Simulation summary

Ca3SeS2 in No. 164, N_S, in the growth that favours it most
functional: r2SCAN with HSE06 band edges
E_f(q = +2, EF = E_VBM): 1.02 eV
E_f(q = 0, EF = E_VBM): 1.87 eV
E_f(q = -1, EF = E_VBM): 2.91 eV

Ba2OTe in No. 129, -2% biaxial strain in the (001) plane
functional: r2SCAN meta-GGA
average volume per atom: 31.3 Å3/atom
experiment: unstrained Ba2OTe (P4/nmm): volume 31.49 Å³/atom (200 K, diffraction)

La2N in No. 166
functional: r2SCAN+rVV10
interband contribution to ε2 at 0.5 eV: 40
interband contribution to ε2 at 0.75 eV: 41
interband contribution to ε2 at 1 eV: 32
interband contribution to ε2 at 1.25 eV: 21
interband contribution to ε2 at 1.5 eV: 15
interband contribution to ε2 at 2 eV: 8.9

BaIn2Se4 in No. 97
functional: r2SCAN+rVV10 shifted to the HSE06 gap
n∞: 2.45
high-frequency dielectric constant: 5.98
n(589 nm): 2.63
optical anisotropy Δn in the long-wavelength limit: 0.185
birefringence (λ = 589 nm): 0.235
Abbe value: 9.3

wurtzite InSb in P63mc
functional: PET-MAD-S 1.6 (machine-learned potential)
formation energy per atom: -0.23 eV atom⁻¹
experiment: InSb (F-43m): formation enthalpy -30.5 kJ/mol, or -0.158 eV/atom (298.15 K)

CoCu4Ge in P21/m
functional: r2SCAN meta-GGA
maximum local moment m_max: 1.41 μ_B
net magnetization: 0.00 T
unsigned degree of spin polarisation at EF: 0.00 %
E(lowest non-FM order) − E(FM): -19 meV per magnetic atom

LiAg23RuSb7O32 in No. 5
functional: r2SCAN meta-GGA
density: 7.49 g/cc
formation energy with respect to competing phases: 15 meV atom⁻¹
energy of cohesion: 3.64 eV atom⁻¹

(10-11) Ca3TaO6 surface in No. 148, top layer O, then Ca
functional: r2SCAN meta-GGA
workfunction: 5.26 eV

(110) C49 HfGe2 surface, 14.7 Å film
functional: DFT (PBEsol)
workfunction: 3.41 eV

MgIn12Ga6 in No. 148
functional: r2SCAN meta-GGA
bare plasma frequency ωpl: 5.27 eV
r.m.s. Fermi speed: 7.62 ×10⁵ m/s
ρ0λ product: 14.5 ×10⁻¹⁶ Ω m²
minimum unscreened plasma frequency: 5.11 eV
largest principal value of ωp: 5.57 eV
ρ0λ along the best axis: 13.0 ×10⁻¹⁶ Ω m²

HfOsAs in No. 189
functional: r2SCAN meta-GGA
Vzz(Hf): -11.5 ×10²¹ V/m²
magnitude of e²qQ/h at the Hf site: 935 MHz
highest ν_NQR(Hf): 198 MHz

MgCN2 in No. 122
functional: DFT (PBEsol)
lowest optical-branch frequency at the BZ center (negative for an imaginary mode): 78.31 cm^-1
average electronic part of the relative permittivity: 2.883
static refractive index n(0) averaged over directions: 1.698
optical birefringence (extraordinary minus ordinary): 0.341

Co2Ir3 in No. 166
functional: r2SCAN meta-GGA
maximum local moment m_max: 2.01 μ_B
net magnetization: 0.00 T
unsigned degree of spin polarisation at EF: 0.00 %
E(lowest non-FM order) − E(FM): -32 meV per magnetic atom

Mg3Ta/SiO2 stack
functional: r2SCAN with HSE06 band edges
remark: a learned potential made the glass; doubtful
Schottky barrier height for holes: 5.951 eV

monoclinic InTaO4 (010)/trirutile-type MgTa2O6 (101) heterojunction
functional: r2SCAN+rVV10 with HSE06 band edges
valence band offset (film relative to the substrate): 0.420 eV
conduction band offset (film relative to the substrate): 1.33 eV

WCo4Al3 in No. 139
functional: r2SCAN+rVV10
formation energy per atom: -0.40 eV atom⁻¹

SrGaF5 in C2/c, holes
functional: r2SCAN + SOC
remark: The holes are so heavy that they may hop rather than move in bands, which the calculation assumes
maximum power factor divided by relaxation time at 300 K: 8.2 ×10¹⁰ W/(m K² s)
maximum power factor divided by relaxation time at 600 K: 8.9 ×10¹⁰ W/(m K² s)
maximum power factor divided by relaxation time at 900 K: 8.7 ×10¹⁰ W/(m K² s)

NaAgFeCl4 in No. 24
functional: r2SCAN+U
formation energy per atom: -1.26 eV atom⁻¹

In3GaBAs5 in No. 160
functional: DFT (PBEsol)
formation energy per atom: 0.02 eV atom⁻¹

Zr3NiO in No. 63
functional: r2SCAN meta-GGA
highest lattice vibrational frequency: 419 cm^-1
mean vibrational frequency: 205 cm^-1
TD derived from the average phonon frequency: 393 K
max. phononic bandgap width: 133 cm^-1
zero-point vibrational energy (ZPVE): 38.1 meV atom⁻¹
cv at 298 K: 0.326 kJ/(kg K)

Zr2Pd4Cu3 in C2/m
functional: r2SCAN meta-GGA
Vzz(Zr): 3.40 ×10²¹ V/m²
asymmetry parameter of the electric field gradient at Zr: 0.06
magnitude of e²qQ/h at the Zr site: 14.5 MHz
highest ν_NQR(Zr): 4.33 MHz

In4P3Sb in No. 38, +1.5% biaxial strain in the (100) plane, other dimensions held
functional: DFT (PBEsol)
lowest optical-branch frequency at the BZ center (negative for an imaginary mode): 36.62 cm^-1

NbV2Co9 in No. 123
functional: r2SCAN meta-GGA
occupation n_4d per Nb atom: 4.4
mean energy of the filled niobium 4d states measured from the Fermi level: -3.48 eV
occupation n_3d per V atom: 3.9
mean energy of the filled vanadium 3d states measured from the Fermi level: -2.83 eV
occupation n_3d per Co atom: 7.9
mean energy of the filled cobalt 3d states measured from the Fermi level: -2.32 eV

CaInGa in No. 12
functional: r2SCAN meta-GGA
closest Ga–Ga contact distance: 2.60 Å
distance between the nearest indium and gallium atoms: 2.77 Å
distance between the nearest calcium and gallium atoms: 3.22 Å

(010) MgZn3S4 surface in No. 8, 3.8 Å film
functional: HSE06 hybrid DFT
calculated bandgap energy: 4.31 eV
experiment: Zn0.75Mg0.25S (alloy, P63mc): band gap 3.95 eV (film, 300 K, optical transmission)

PrRuO3 in Pnma
functional: r2SCAN meta-GGA
remark: 4f moments left out
maximum local moment m_max: 0.57 μ_B
net magnetization: 0.00 T
E(lowest non-FM order) − E(FM): -4 meV per magnetic atom

La12Cu5Sn in No. 71
functional: r2SCAN meta-GGA
occupation n_5d per La atom: 2.3
mean energy of the filled lanthanum 5d states measured from the Fermi level: -1.31 eV
occupation n_4f per La atom: 0.1
mean energy of the filled lanthanum 4f states measured from the Fermi level: -1.14 eV
occupation n_3d per Cu atom: 9.6
mean energy of the filled copper 3d states measured from the Fermi level: -3.31 eV

As4Te3 in R-3m
functional: r2SCAN+rVV10
interband contribution to ε2 at 3 eV: 11
interband contribution to ε2 at 5 eV: 3.4

(111) ZrRuIrGa surface in No. 216, top layer half a layer of Ru, then Ga
functional: r2SCAN meta-GGA
workfunction: 4.69 eV

PtCoO2 delafossite
functional: r2SCAN meta-GGA
remark: doubtful: the average over energy may be far from the value at the Fermi level itself, and can even change the other way
electronic DOS in a window of about ±0.2 eV centered on the Fermi energy: 0.112 states/eV per atom

LiBa2NbO6 in No. 225
functional: r2SCAN meta-GGA
average volume per atom: 13.9 Å3/atom

Mg3Ga2S6 in No. 146
functional: r2SCAN meta-GGA
hole effective mass mh* in the (001) plane: 5.9 mₑ
hole mass parallel to the c-axis: 0.95 mₑ